{"formula": "amorphous C:H (22 at.% H, mass density 2.661 g cm⁻³)", "xc": "r²SCAN+rVV10", "remark": "a learned potential made the glass; the glass is under strong stress; this method failed its lab check; its conductivities tend to be low", "κ_AF(600 K) [W/m-K]": 2.91}
{"formula": "CsLi₂TeCl", "sg": "I4mm, No. 107", "xc": "DFT-PBEsol", "lowest q = 0 optical phonon frequency ν_opt (minus sign if imaginary) [cm⁻¹]": 53.59, "mean clamped-ion dielectric constant": 3.841, "directionally averaged long-wavelength refractive index": 1.960, "birefringence n_∥ − n_⊥ relative to the optic axis": -0.080}
{"formula": "gold chloride (AuCl₂)", "sg": "P1̄, No. 2", "xc": "r²SCAN+rVV10", "atomic volume [Å³/atom]": 24.7, "measured": "volume = 25.38 Å³/atom (diffraction)"}
{"formula": "double perovskite La₂MgPtO₆", "case": "point defect Hᵢ, in the growth that favours it most", "xc": "r²SCAN with HSE06 band edges", "charge-state +1 formation energy (E_F at the VB maximum) [eV]": -0.24, "charge-state 0 formation energy (E_F at the VB maximum) [eV]": 2.37, "charge-state -1 formation energy (E_F at the VB maximum) [eV]": 4.51}